First-principles data

F on O's site in MgSb2O4 [P42/mbc] (site 8h at 0.13 0.4 0) was studied in r2SCAN with HSE06 band edges, where its E(+1/0) - E$_{VBM}$ equals 2.93 eV, its E$_{CBM}$ - E(+1/0) equals 0.49 eV, its E(0/-1) - E$_{VBM}$ equals 3.23 eV and its E$_{CBM}$ - E(0/-1) equals 0.20 eV.
Within DFT (r2SCAN), NH$_{4}$Ho(SO$_{4}$)$_{2}$·H$_{2}$O [#14] is found to have an electron effective mass along b of 0.55 m_0, a m$_{e}$* along a of 0.55 m_0 and an electron effective mass perpendicular to the ab plane of 0.56 m_0.
Within HISS, a neutral Ti$_\text{Zr}$ center in Zr$_{2}$Ti$_{3}$C$_{5}$ [#166] (40-site supercell) is found to have a N(E) within ~0.4 eV of E$_{F}$ of 0.090 states/eV per atom.
An Al$_\text{Sn}$ center (4-fold site) in SnS [#38] (8.33% Al substitution) was studied in DFT (LDA), where its N(E) within ~0.4 eV of E$_{F}$ equals 0.162 states/eV per atom.
Within hybrid DFT (HSE06), InPd$_{6}$Te [#123] (under uniaxial strain of +2% in the [110] direction, other dimensions fixed) is found to have a theoretical energy band gap of 0.00 eV.
KF·2H$_{2}$O [#26] was studied in r2SCAN+rVV10, where its average on-site IFC (K) equals 47 N/m, its average on-site IFC (O) equals 539 N/m, its average on-site IFC (H) equals 267 N/m and its average on-site IFC (F) equals 62 N/m.
Within r2SCAN+U, NiTa2O6 [P42/mnm] is found to have a spin-spiral energy gain over the lowest collinear state of 0.0 meV per magnetic atom, a twist rate of the spin spiral of 0 ° per nm and an angular deviation δθ from collinearity for the nearest twisted spin pair in the magnetic spiral of 0.00 degrees.
ScTiSn [#129] was studied in DFT (r2SCAN), where its EFG V$_{zz}$ (Sc) equals -1.77 ×10²¹ V/m², its electric field gradient asymmetry η at the scandium nucleus equals 0.00, its magnitude of the Sc quadrupole coupling constant equals 9.39 MHz, its highest Sc NQR frequency equals 2.01 MHz, its EFG V$_{zz}$ (Ti) equals 0.24 ×10²¹ V/m² and its electric field gradient asymmetry η at the titanium nucleus equals 0.00.
MoIrCu$_{4}$ [#216] was studied in DFT (PBEsol), where its ΔH$_{f}$ equals 0.11 eV per atom.
C3H6N10O2 [Pc] was studied in r2SCAN+rVV10, where its energy above the ground-state hull equals 379 meV per atom, its cohesive energy E$_{c}$ equals 4.34 eV per atom and its D$_{calc}$ equals 1.72 g cm⁻³.
Within DFT (r2SCAN), a dilute solid solution of niobium in MgPd$_{5}$P [#123] (remark: it replaces Mg) is found to have a dissolution enthalpy under solute-saturated conditions of -1.03 eV and a volume change of -0.7 Å³ per solute atom.
FeB-type YPt was studied in vdW-DF3-opt2, where its ΔH$_{f}$ equals -1.30 eV per atom. Experiment gives it a formation enthalpy of -208 kJ/mol (powder, direct synthesis calorimetry at 1473 K).
Within hybrid DFT (HSE06), RbTlCeCl$_{6}$ [#163] is found to have a theoretical minimum direct band gap of 2.39 eV, a theoretical E$_{gap}$ with SO coupling of 2.22 eV and a theoretical minimum direct band gap with spin-orbit coupling of 2.26 eV.
Sr$_{2}$PtInO$_{6}$ [#14] was studied in DFT (r2SCAN), where its average phonon frequency equals 292 1/cm, its Debye characteristic temperature from the first moment of the phonon spectrum equals 561 K, its width of the largest phonon bandgap equals 72 1/cm, its E$_{ZPE}$ equals 54.4 meV per atom and its specific heat capacity at constant volume c$_{V}$ (T = 298 K) equals 0.354 kJ/(kg K).
Within r2SCAN+rVV10, amorphous Zr56Ti44 oxide (remark: a learned potential made the glass) is found to have an electronic dielectric constant of 5.09 and a static dielectric constant of 27.3.
Within r2SCAN+rVV10, BaPd$_{2}$Bi [#59] is found to have an ω$_{p}$,a of 4.68 eV, a plasma frequency ω$_{p}$ along b of 3.30 eV, a c-axis plasma frequency of 1.73 eV and a free-carrier plasma frequency along the direction where it is highest of 4.68 eV.
4H-SnS$_{2}$ (temperature: 600 K) was studied in r2SCAN+rVV10, where its median group speed of heat-carrying modes in the direction of best heat conduction equals 2.5 km/s and its median phonon lifetime (heat-carrying modes, κ$_{max}$ direction) equals 6.8 ps.
LaZnAl$_{11}$O$_{19}$ [#186] was studied in DFT (r2SCAN), where its stiffness matrix element C$_{11}$ equals 419 GPa, its stiffness matrix element C$_{12}$ equals 167 GPa, its stiffness matrix element C$_{13}$ equals 105 GPa, its stiffness matrix element C$_{33}$ equals 329 GPa and its stiffness matrix element C$_{44}$ equals 111 GPa.
VCo$_{3}$ [#221] was studied in SevenNet-0 (machine-learned potential), where its lowest zone-centre optic mode frequency (negative when imaginary) equals 101.9 1/cm.
the β-Al$_{0.25}$In$_{0.25}$Ga$_{1.5}$O$_{3}$–β-AlGa$_{0.75}$In$_{0.25}$O$_{3}$ heterointerface, strained to β-Ga$_{2}$O$_{3}$ (010) was studied in a dielectric-dependent hybrid+SOC (remark: this method failed a lab check: barrier for holes), where its E$_{v}$(β-Al0.25In0.25Ga1.5O3) - E$_{v}$(β-AlGa0.75In0.25O3) equals 0.0948 eV.
Cu$_{5}$ZnAl$_{2}$ [#141] was studied in DFT (r2SCAN), where its product of resistivity and electron mean free path along the least favourable axis equals 9.03 ×10⁻¹⁶ Ω m².
Within DFT (r2SCAN), Sr$_{4}$Ga$_{4}$Al$_{3}$Ge$_{16}$ [#218] is found to have a ΔH$_{f}$ of -0.29 eV per atom.
SiO$_{2}$ [#63] was studied in r2SCAN shifted to the HSE06 gap, where its n$_{∞}$ equals 1.39, its optical dielectric constant equals 1.93, its refractive index at 589 nm equals 1.40, its Δn (long-wavelength limit) equals 0.001, its Δn at 589 nm equals 0.001 and its Abbe number equals 87. When SiO2 (amorphous) is measured, the electronic permittivity is 2.1. When SiO2 (amorphous, fused quartz) is measured, the refractive index is 1.46 (visible). When SiO2 (quartz, P3121) is measured, the size of the birefringence is 0.009 (amethyst quartz).
CsIF$_{6}$ [#166] was studied in DFT (r2SCAN), where its ΔH$_{f}$ equals -2.04 eV per atom.